Computed values

According to optB88-vdW, wurtzite AlP (P63mc) has an orientationally averaged effective hole mass (harmonic average) of 0.459 m0.
Experimentally, unstrained Cu2O (cuprite, Pn-3m) has a hole mass of 0.58 m_e. At the rev-vdW-DF2 level, cubic Cu2O (No. 224) (-1.5% biaxial strain in the (001) plane) shows an orientationally averaged effective hole mass (harmonic average) of 0.413 m0, an E_strain of 0.893 meV atom⁻¹ and a ⟨σ_∥⟩ (tension positive) of -0.698 GPa.
According to WC, rhombohedral ordered ZnS0.5Te0.5 (No. 160) (remark: doubtful: the gap is so narrow that the bands may be inverted) has an orientationally averaged effective hole mass (harmonic average) of 0.175 m0.
According to PBEsol, BaSrHf2O6 (P4/mmm) (remark: doubtful) has an orientationally averaged effective hole mass (harmonic average) of 1.203 m0.
According to PBE+D3(BJ), monoclinic TaVO5 (No. 11) (+3.6% biaxial strain in the (001) plane) (remark: doubtful) has an orientationally averaged effective hole mass (harmonic average) of 2.094 m0.
At the PBE level, tetragonal ordered In0.5Al0.5P (No. 115) shows an orientationally averaged effective hole mass (harmonic average) of 0.244 m0.
According to PBEsol+D3, sellaite (MgF2) has an orientationally averaged effective hole mass (harmonic average) of 2.916 m0.
According to PBE, rhombohedral LiO3Br (No. 160) has an orientationally averaged effective hole mass (harmonic average) of 2.164 m0, an elastic constant C11 of 48.16 GPa, an elastic constant C12 of 26.19 GPa, an elastic constant C13 of -4.24 GPa and an elastic constant C33 of 20.02 GPa.
According to PBE, tetragonal YLuV2O8 (No. 119) has an orientationally averaged effective hole mass (harmonic average) of 4.243 m0, an isotropic shear modulus μ (Hill approximation) of 51.43 GPa, a modulus of elasticity (Hill average) of 136.6 GPa, an elastic constant C11 of 236.3 GPa and an elastic constant C12 of 49.11 GPa.
According to PBE, rhombohedral YFeO3 (No. 148) has an orientationally averaged effective hole mass (harmonic average) of 0.708 m0 and a largest local magnetic moment (spin contribution) of 3.595 μB.
According to mBJ, rhombohedral ordered Mg0.4Cd0.2Zn0.4O (No. 160) (+3% uniaxial strain along [0001]) has an orientationally averaged effective hole mass (harmonic average) of 1.407 m0.
According to PBEsol, orthorhombic GeSi2O6 (No. 21) (remark: doubtful) has an orientationally averaged effective hole mass (harmonic average) of 2.721 m0.
According to PBEsol, rhombohedral InGaO3 (No. 155) (-1% biaxial strain in the (0001) plane) (remark: doubtful) has an orientationally averaged effective hole mass (harmonic average) of 2.173 m0.
At the PBE level, Al5GaWO12 (P1) (on the lattice of Al5InWO12) (remark: doubtful) shows an orientationally averaged effective hole mass (harmonic average) of 3.810 m0.
At the GLLB-SC level, PbFCl-type SrFCl (remark: doubtful) shows an orientationally averaged effective hole mass (harmonic average) of 1.648 m0.
As measured, ZnSe (F-43m) has a hole mass of 0.6 m_e (zincblende), a shear modulus of 28.5 GPa (polycrystal), a Young's modulus of 67 GPa (polycrystal, standard CVD), a C11 of 81 GPa (cubic ZnS structure) and a C12 of 50.6 GPa (zinc blende). At the PBE level, cubic ZnSe shows an orientationally averaged effective hole mass (harmonic average) of 0.218 m0, an isotropic shear modulus μ (Hill approximation) of 27.18 GPa, a modulus of elasticity (Hill average) of 70.34 GPa, an elastic constant C11 of 79.77 GPa and an elastic constant C12 of 45.48 GPa.